With r2SCAN, we obtain for La₄PtAgAu₂ intermetallic (R3̄m, No. 166) an elastic constant (C11) of 86.7 GPa, an elastic constant (C12) of 69.6 GPa, an elastic constant (C13) of 58.6 GPa, an elastic constant (C33) of 93.3 GPa, an elastic constant (C44) of 17.4 GPa and an elastic constant (C14) of 4.9 GPa.
Calculations on Ba2Mg3Ag2 (C2/m) with r2SCAN yield a mean Bader charge (Ba) of 1.03 e, a mean Bader charge (Mg) of 0.81 e and a mean Bader charge (Ag) of -2.24 e.
With r2SCAN, we obtain for CrRhAl₂ intermetallic (Fm3̄m, No. 225) an electrons per atom (filled shells, Cr 3d) of 5.2, a band centre from the Fermi level (filled shells, Cr 3d) of -2.81 eV, an electrons per atom (filled shells, Rh 4d) of 8.5, a band centre from the Fermi level (filled shells, Rh 4d) of -3.65 eV, an electrons per atom (filled shells, Al 3p) of 2.2 and a band centre from the Fermi level (filled shells, Al 3p) of -4.45 eV.
Calculations on bismuth antimonide (R3m, No. 160) with r2SCAN+D4 yield a net moment of 0.00 μB per atom.
With r2SCAN+U+rVV10, we obtain for C₄H₁₄Br₂N₂NiO₆ (P2₁/c, No. 14) an other spins edge below the valence band top of 0.24 eV and an other spins edge above the conduction band bottom of 0.35 eV.
Calculations on n-type carriers in yttrium silver bismuth sulfide Y₄AgBiS₈ (R3m, No. 160) with HSE06+SOC yield a Seebeck coefficient at 600 K (doping 1e+18 per cm³) of -625 μV/K, a Seebeck coefficient at 600 K (doping 1e+19 per cm³) of -427 μV/K, a Seebeck coefficient at 600 K (doping 1e+20 per cm³) of -240 μV/K and a Seebeck coefficient at 600 K (doping 1e+21 per cm³) of -91 μV/K.
With r2SCAN, we obtain for Nd(S₂O₇)(HSO₄) (P2₁/c, No. 14) (remark: 4f levels left out) an energy above hull of 0.0 meV/atom and a density of 3.16 g/cm³.
Calculations on the niobium boride Nb₂B₃ (Cmcm, No. 63) with r2SCAN yield a root mean square Fermi speed of 0.68 ×10⁶ m/s, a coupling weighted logarithmic mean phonon energy of 36 meV, a coupling weighted root mean square phonon energy of 46 meV, a lambda times mean square phonon energy of 880 meV², a phonon energy below which half of lambda lies of 29 meV and a highest phonon energy of 98 meV.
With r2SCAN+rVV10 with HSE06 band edges, we obtain for a film of cubic ZnS(110) on rhombohedral RbYS₂(101̄1) a valence offset (film less substrate) of 0.142 eV and a conduction offset (film less substrate) of 0.326 eV.
Calculations on the iridium rhodium silicide IrRhSi₂ (P2₁/m, No. 11) ((010)-plane biaxial strain: +1%) with PBEsol yield an energy relative to the unstrained cell of 2.605 meV/atom and a mean in-plane stress, positive in tension of 3.142 GPa.
In the lab, Co2VGa (Fm-3m) shows a = 5.786 Å (L2_1). Calculations on Heusler Co₂VGa with PBEsol yield a lattice constant a of 5.684 Å.
With r2SCAN+SOC, we obtain for HoB₂C₂ (P4/mbm, No. 127) (remark: The undoped crystal's own electrons and holes change the coefficient by 10 μV/K or more up to 10²¹ per cm³ at 300 K, up to 10²¹ at 600 K and up to 10²¹ at 900 K, and the second set's often at heavier doping and lower temperature too. Those values, of which some even have their sign reversed, hang on the overlap, and on giving electrons and holes the same relaxation time. r2SCAN can close a real gap. In the DFT code and without spin-orbit coupling, HSE06 gives these bands no gap) a undoped Seebeck coefficient (300 K) of -5 μV/K, a undoped Seebeck coefficient (600 K) of -10 μV/K and a undoped Seebeck coefficient (900 K) of -13 μV/K.
With r2SCAN, we obtain for the (310) surface of Fe₃Co₇ intermetallic (C2/m, No. 12) a work function of 4.46 eV.
Calculations on W2CrS4Se2 (P3m1) with N12-SX yield a computed smallest direct gap of 1.173 eV.
With r2SCAN, we obtain for Sr3IrZn (Pmmn) a permittivity at 633 nm (ε1) of 0.02 and a permittivity at 633 nm (ε2) of 11.
With r2SCAN, we obtain for the hafnium iron boride HfFe₄B₂ (P4₂/mnm, No. 136) a states at the Fermi level per eV per atom of its element (Hf 5d) of 0.49, a states at the Fermi level per eV per atom of its element (Fe 3d) of 0.55 and a states at the Fermi level per eV per atom of its element (B 2p) of 0.23.
Calculations on Mg7PdIn2 (C2/c) with r2SCAN yield a states at the Fermi level of 0.35 per eV per atom.
With r2SCAN+U, we obtain for the aluminum chromium oxide Al₃CrO₆ (Pc, No. 7) a highest phonon frequency of 837 cm-1, a highest longitudinal phonon frequency at gamma of 837 cm-1, a mean phonon frequency of 480 cm-1, a Debye temperature of the mean phonon frequency of 921 K, a widest phonon gap of 0 cm-1 and a zero point energy of 89.3 meV/atom.
With r2SCAN+U, we obtain for the yttrium vanadium oxide Y₃VO₆ (Cmc2₁, No. 36) an elastic constant (C44) of 56.2 GPa, an elastic constant (C55) of 60.0 GPa and an elastic constant (C66) of 46.7 GPa.
Calculations on the barium cadmium iodide BaCdI₄ (I4₁/amd, No. 141) with r2SCAN+rVV10 yield a field gradient Vzz (I) of 31.8 ×10²¹ V/m², a field gradient's asymmetry (I) of 0.49, a quadrupole coupling size (I) of 528 MHz and a highest NQR line (I) of 152 MHz.
In the lab, CdS (hexagonal) shows a band gap of 2.5 eV (direct, bulk). Calculations on CdS (R3m) with r2SCAN+SOC yield a r2SCAN gap with the coupling of 1.62 eV.
Calculations on an Ag-site vacancy in thenardite-type silver sulfate with r2SCAN with HSE06 band edges (remark: further charges may be stable) yield a zero phonon line (electron capture at charge 0) of 1.89 eV, a relaxation energy (electron capture at charge 0) of 1.06 eV, a mean phonon energy (electron capture at charge 0) of 63 meV, a classical barrier to nonradiative capture (electron capture at charge 0) of 0.16 eV, an emission peak if radiative (electron capture at charge 0) of 0.82 eV and an emission width at 300 K (electron capture at charge 0) of 0.67 eV.
Experimentally, Sr3Cu2Sc2O5S2 (I4/mmm) has a = 4.07, c = 26.02 Å (powder X-ray diffraction). Calculations on Sr3Cu2Sc2O5S2 (I4/mmm) with HSE06 yield a lattice constant a of 4.066 Å and a lattice constant c of 26.049 Å.
With r2SCAN, we obtain for the mercury zinc cadmium selenide HgZnCdSe₃ (Cc, No. 9) a mean electron mass of 0.06 electron masses.
Calculations on TaCu₃Po₄(111) surface (P4̄3m, No. 215) with r2SCAN+rVV10 yield a surface energy of 0.56 J/m².
Calculations on VPt2S6 (P-3m1) with PBEsol+DMFT yield a largest lasting moment of a d shell in the paramagnet of 1.018 μB, a largest instantaneous moment of a d shell of 1.971 μB and a mass enhancement of the quasiparticles of 1.827.
Calculations on RbRa4O5 (C2/m) with r2SCAN yield a states at Fermi level with spin-orbit coupling of 0.45 per eV per atom.
Calculations on the lanthanum bismuth oxide LaBiO₃ (R3c, No. 161) with r2SCAN (remark: signs depend on the cell's orientation) yield a second-harmonic coefficient (d33) of 5.34 pm/V, a second-harmonic coefficient (d31) of 4.96 pm/V and a second-harmonic coefficient (d22) of 2.59 pm/V.
Calculations on the sodium lithium neptunium chloride NaLi₂NpCl₆ (R3, No. 146) with r2SCAN yield a sizes of spin moments (with spin-orbit coupling, Np) of 3.56 μB and a net spin moment (with spin-orbit coupling) of 3.88 μB per formula unit.
Calculations on the calcium titanium tin oxide CaTi₂SnO₆ (Pmn2₁, No. 31) with r2SCAN yield a density of 4.87 g/cm³, an energy above competing phases of 97 meV/atom and a cohesive energy of 6.09 eV/atom.
Calculations on C on Al's site in TiFeIrAl (F-43m) (in the growth that favours it most) with r2SCAN with HSE06 band edges yield a formation energy with Fermi level at valence band top (charge +1) of 5.00 eV and a formation energy with Fermi level at valence band top (charge 0) of 5.32 eV.
With r2SCAN, we obtain for the strontium nickel ruthenium phosphide SrNiRuP₂ (I4̄m2, No. 119) a resistivity times mean free path along worst axis of 29.2 ×10⁻¹⁶ Ω m² and a spin polarisation of current of 9 %.